With r2SCAN, we obtain for Mg2Pb2SnS5 in R3m (-1.2% uniaxial strain along [0001]) a lowest optical phonon at the zone centre (negative if imaginary) of 34.82 cm⁻¹.

With r2SCAN, we obtain for rhombohedral Cd3ZnSTe3 in R3m ((11-20)-plane biaxial strain: +3%, cell clamped out of plane) a lowest optical phonon at the zone centre (negative if imaginary) of 27.34 cm⁻¹.

With PET-OMat-S (machine-learned potential), we obtain for hexagonal RbYO2 in P6_3/mmc a lowest optical phonon at the zone centre (negative if imaginary) of 47.32 cm⁻¹, a mean lattice thermal conductivity at 300 K of 6.048 W/(m K), a lattice thermal conductivity across the c axis at 300 K of 6.940 W/(m K), a lattice thermal conductivity along the c axis at 300 K of 4.264 W/(m K) and a mean lattice thermal conductivity at 300 K with a single isotope of each element of 6.093 W/(m K).

Calculations on trigonal FeCo4Pd in P3m1 (constrained to the FeCo4Ni lattice) with PBEsol yield a lowest optical phonon at the zone centre (negative if imaginary) of 76.31 cm⁻¹.

With BEEF-vdW, we obtain for tetragonal NbRhCoZn in I-4m2 (under an applied pressure of 20 GPa) a lowest optical phonon at the zone centre (negative if imaginary) of 183.1 cm⁻¹.

With PBEsol+D3(BJ), we obtain for montroydite (mercury oxide) (+2% biaxial strain parallel to (001)) (remark: doubtful: it relaxed to a cell whose proportions differ from the given one's by over 8%) a lowest optical phonon at the zone centre (negative if imaginary) of 49.60 cm⁻¹.

With r2SCAN, we obtain for monoclinic Mg2BeHgZn2Te6 in C2 (+4.5% [100]/[010] shear strain) a lowest optical phonon at the zone centre (negative if imaginary) of 34.97 cm⁻¹, a mean electronic relative permittivity of 7.268 and a long-wavelength refractive index (mean over directions) of 2.696.

Calculations on rhombohedral Sc2Co3Ga in R-3m (under uniaxial strain of -0.5% in the [1-100] direction) with PET-OMat-S (machine-learned potential) yield a lowest optical phonon at the zone centre (negative if imaginary) of 100.7 cm⁻¹.

Calculations on hexagonal HfVSe2Te2 in P-6m2 with BEEF-vdW yield a lowest optical phonon at the zone centre (negative if imaginary) of 17.59 cm⁻¹.

Calculations on orthorhombic ScInGe in Cmcm with r2SCAN yield a lowest optical phonon at the zone centre (negative if imaginary) of 50.81 cm⁻¹.

With PET-MAD-S 1.6 (machine-learned potential), we obtain for Ti2MoAl in Ama2 a lowest optical phonon at the zone centre (negative if imaginary) of 113.7 cm⁻¹.

Calculations on hexagonal MnPd5 in P-62m (+6.75% [1-100]/[11-20] shear strain) with PET-OMat-S (machine-learned potential) (remark: not the ground state) yield a lowest optical phonon at the zone centre (negative if imaginary) of 82.27 cm⁻¹.

Calculations on cubic ScHfW4 in F-43m with PBEsol yield a lowest optical phonon at the zone centre (negative if imaginary) of 132.1 cm⁻¹, an electron-phonon coupling constant λ of 0.228 and an electrons' mean free path at 300 K of 9.535 nm.

Calculations on orthorhombic Ni4AgIn in Cmmm with HSE06 yield a lowest optical phonon at the zone centre (negative if imaginary) of 73.99 cm⁻¹.

Calculations on rhombohedral Ge2Si3 in R3m with GFN1-xTB (tight binding) yield a lowest optical phonon at the zone centre (negative if imaginary) of 49.57 cm⁻¹.

With r2SCAN, we obtain for rhombohedral ZnAlAsS in R3m ((10-10)-plane biaxial strain: +3%, cell clamped out of plane) a lowest optical phonon at the zone centre (negative if imaginary) of 77.34 cm⁻¹, a mean electronic relative permittivity of 6.872 and a long-wavelength refractive index (mean over directions) of 2.622.

With HISS, we obtain for rhombohedral MgHg2ZnSe4 in R3m a lowest optical phonon at the zone centre (negative if imaginary) of 23.29 cm⁻¹.

Calculations on monoclinic YScGe2O7 in C2 (-1.6% biaxial strain parallel to (001)) with PBEsol yield a lowest optical phonon at the zone centre (negative if imaginary) of 55.70 cm⁻¹.

Calculations on tetragonal Mg4GaSn in P4/mmm with HSE06 yield a lowest optical phonon at the zone centre (negative if imaginary) of 92.89 cm⁻¹.

Calculations on rhombohedral SrCa3Pb6Ga2 in R3m with PET-OMat-S (machine-learned potential) yield a lowest optical phonon at the zone centre (negative if imaginary) of -36.59 cm⁻¹.

Calculations on AgAl7 in P4/mmm with PET-OMAD-S (machine-learned potential) yield a lowest optical phonon at the zone centre (negative if imaginary) of 82.66 cm⁻¹.

With r2SCAN, we obtain for Cd5SSeTe3 in R3m (on the lattice of Hg5SSeTe3) a lowest optical phonon at the zone centre (negative if imaginary) of 21.78 cm⁻¹.

With SG4, we obtain for hexagonal Ca3SeC3 in P-6m2 (under uniaxial strain of -2.25% in the [0001] direction) a lowest optical phonon at the zone centre (negative if imaginary) of 78.53 cm⁻¹.

In experiments on ZnCO3 (R-3c), the thermal conductivity is 3.31 W/(m K) (polycrystal, 99% dense, 308 K, measured on a machined disk) and the thermal conductivity is 3.47 W/(m K) (polycrystal, 308 K, Birch-type apparatus on machined disks). In experiments on ZnCO3 (R-3c) at ambient pressure, the thermal conductivity is 3.43 W/(m K) (polycrystal, 97% dense, 308 K, steady state). Calculations on smithsonite (zinc carbonate) in R-3c (under an applied pressure of 3 GPa) with PBEsol yield a lowest optical phonon at the zone centre (negative if imaginary) of 147.3 cm⁻¹, a mean lattice thermal conductivity at 300 K of 6.370 W/(m K), a lattice thermal conductivity across the c axis at 300 K of 6.219 W/(m K), a lattice thermal conductivity along the c axis at 300 K of 6.671 W/(m K) and a mean lattice thermal conductivity at 300 K with a single isotope of each element of 6.478 W/(m K).

With HSE06, we obtain for cubic NaCdIrH6 in F-43m (under an applied pressure of 2.5 GPa) a lowest optical phonon at the zone centre (negative if imaginary) of 79.02 cm⁻¹.

With r2SCAN, we obtain for thortveitite-type indium disilicate a lowest optical phonon at the zone centre (negative if imaginary) of 109.9 cm⁻¹, a mean electronic relative permittivity of 3.224 and a long-wavelength refractive index (mean over directions) of 1.796.

With PET-OMat-S+D3(BJ) (machine-learned potential), we obtain for orthorhombic Ca5Se4Te in Immm a lowest optical phonon at the zone centre (negative if imaginary) of 65.94 cm⁻¹.

Calculations on tetragonal Ta4WMo in P4/mmm with PET-OMat-S (machine-learned potential) yield a lowest optical phonon at the zone centre (negative if imaginary) of 51.23 cm⁻¹.

With r2SCAN, we obtain for tetragonal B2CSe in I-42d (constrained to the B2CS lattice) a lowest optical phonon at the zone centre (negative if imaginary) of 267.3 cm⁻¹.

Calculations on hexagonal Ti6PdAs2 in P-62m with PBEsol yield a lowest optical phonon at the zone centre (negative if imaginary) of 126.4 cm⁻¹, a resistivity from phonons at 300 K (in the basal plane) of 108.7 μΩ cm, a resistivity from phonons at 300 K (along c) of 28.32 μΩ cm, an electron-phonon coupling constant λ of 0.473 and an electrons' mean free path at 300 K of 2.719 nm.

With PET-OMat-S (machine-learned potential), we obtain for monoclinic Cs2Al2As2S in C2/m (under an applied pressure of 4 GPa) a lowest optical phonon at the zone centre (negative if imaginary) of 51.94 cm⁻¹.

Calculations on Ru2Ni in Cmcm with HSE06 yield a lowest optical phonon at the zone centre (negative if imaginary) of 114.4 cm⁻¹.